Y$_{8}$MnFe$_{4}$Sc$_{3}$O$_{24}$ [Cc, monoclinic]; DFT-r2SCAN; magnetic moment per atom 0.00 μB/atom
HfCoCu4 [F-43m]; MS1; magnetic moment per atom 0.25 μB/atom
Co$_{5}$Al$_{3}$ [Cmmm, orthorhombic]; v2-sregTM; magnetic moment per atom 0.66 μB/atom
CrTiIrO$_{6}$ [P4$_{2}$nm, tetragonal]; r2SCAN+U; magnetic moment per atom 0.11 μB/atom
Rh$_{4}$Co$_{5}$ [I4/mmm, tetragonal]; DFT-r2SCAN; magnetic moment per atom 1.48 μB/atom
UBiTe [P4/nmm, tetragonal], (001) in-plane biaxial strain of +3%; HISS; magnetic moment per atom 0.99 μB/atom; vs experiment: unstrained UBiTe (P4/nmm): saturation moment per atom = 0.7333 μB (single crystal, along c, 2 K, VSM magnetisation against field)
AgV(SO4)2 [C2/m]; r2SCAN+U; magnetic moment per atom 0.17 μB/atom
CdIr2Se4 [P-3m1]; DFT-r2SCAN; magnetic moment per atom 0.00 μB/atom
W2B3 [R-3m]; r2SCAN+rVV10; magnetic moment per atom 0.00 μB/atom
Ba$_{4}$Np$_{3}$S$_{10}$ [I4/mmm, tetragonal]; r2SCAN+rVV10; magnetic moment per atom 0.00 μB/atom
FeVO$_{3}$ [C2/m, monoclinic]; DFT-r2SCAN; magnetic moment per atom 0.60 μB/atom; vs experiment: FeVO3 (phase not stated): saturation moment per atom = 0.03 μB (4.2 K, at 11 kG, weak net moment, vibrating coil magnetometer)
Re$_{6}$RuC [P-6m2, hexagonal]; DFT-r2SCAN; magnetic moment per atom 0.00 μB/atom
Fe$_{3}$IrCd [C2/m, monoclinic]; DFT-r2SCAN (remark: the magnetic order is undecided); magnetic moment per atom 1.89 μB/atom
CaRuO3 [Pnma]; DFT-r2SCAN; magnetic moment per atom 0.40 μB/atom
Co$_{2}$Al$_{2}$Cu [R3m, rhombohedral]; vdW-DF2; magnetic moment per atom 0.27 μB/atom
Mn$_{4}$NiAl$_{5}$ [P4/mmm, tetragonal]; DFT-r2SCAN; magnetic moment per atom 0.00 μB/atom; vs experiment: Ni0.2Mn0.8Al (alloy, Pm-3m): saturation moment per atom = 0.62 μB (4 K, vibrating sample magnetometry)
Ag3Zn2TaO6 [C2/m]; DFT-r2SCAN; magnetic moment per atom 0.00 μB/atom
BeGa$_{2}$N$_{2}$ [P3m1, trigonal]; DFT-r2SCAN; magnetic moment per atom 0.00 μB/atom
BaSrCo$_{4}$O$_{8}$ [P-3, trigonal], [0001] axis strained uniaxially by +3%; OFR2; magnetic moment per atom 0.00 μB/atom
Cr$_{2}$ZrSe$_{5}$ [C2/m, monoclinic]; r2SCAN+rVV10 (remark: the magnetic order is undecided); magnetic moment per atom 0.00 μB/atom
AlCoRuNi [Pmmm, orthorhombic]; DFT-HSE06; magnetic moment per atom 0.89 μB/atom
YMn3O5 [P63/mmc]; DFT-r2SCAN; magnetic moment per atom 0.00 μB/atom
LaLuFe$_{2}$O$_{6}$ [R32, rhombohedral]; PBEsol+SOC; magnetic moment per atom 0.71 μB/atom
Cs2SrPuO4 [P2/m]; DFT-r2SCAN; magnetic moment per atom 0.00 μB/atom
Ni$_{2}$IrCu [Pmm2, orthorhombic]; DFT-r2SCAN; magnetic moment per atom 0.36 μB/atom
Hf$_{2}$TiC$_{3}$ [P-3m1, trigonal]; DFT-r2SCAN; magnetic moment per atom 0.00 μB/atom
ZnNiTcO$_{4}$ [C222$_{1}$, orthorhombic]; r2SCAN+U (remark: the magnetic order is undecided); magnetic moment per atom 0.00 μB/atom
Co3Ni12Ga [P4/mmm]; DFT-r2SCAN; magnetic moment per atom 0.86 μB/atom
TaCrP [P-62m, hexagonal]; DFT-r2SCAN; magnetic moment per atom 0.00 μB/atom
HfFeBC [P4/nmm, tetragonal]; MS2 (remark: not the ground state); magnetic moment per atom 0.32 μB/atom
Ho2WO6 [P2/c]; DFT-r2SCAN (remark: 4f moments left out); magnetic moment per atom 0.00 μB/atom
CrV$_{2}$Te$_{4}$ [Cm, monoclinic]; DFT-r2SCAN; magnetic moment per atom 1.15 μB/atom